NaPrPt2 in Fm-3m by r2SCAN meta-GGA → mass per unit volume 10.92 g/cc, D(E_F) 0.159 per eV per atom
Ni₃K₂Se₄ in Fmmm, treated as non-magnetic by GGA-PBE → heat of formation -0.6 eV per atom
CuCaO₂ in P4/mmm, external pressure of 5 GPa by GGA-PBEsol (remark: without LO-TO splitting) → top zone-centre optical mode 632 cm^-1 [expt.: CuCaO2 (infinite-layer, P4/mmm): highest zone-centre phonon 573 cm⁻¹ (film, 300 K, infrared reflectivity)]
FeF₃ in P-31c by r2SCAN+U → mass per unit volume 3.90 g/cc, energy relative to competing phases 12 meV/atom [expt.: FeF3 (D0_12, R-3c): density 3.52 g/cm³]
BeCdSSe in P3m1 by GGA-PBEsol → bulk modulus B_0 63 GPa
Pb3SnS3I2 in P3m1 by r2SCAN+rVV10, averaged at 300 K → mean hole effective mass m_h* 0.26 mₑ
NbNaN₂ in R-3m by r2SCAN+rVV10 → mass per unit volume 5.06 g/cc, crystal binding energy relative to isolated atoms 5.41 eV per atom
elpasolite InKCs₂F₆ by r2SCAN meta-GGA → volume per atom 20 Å³/atom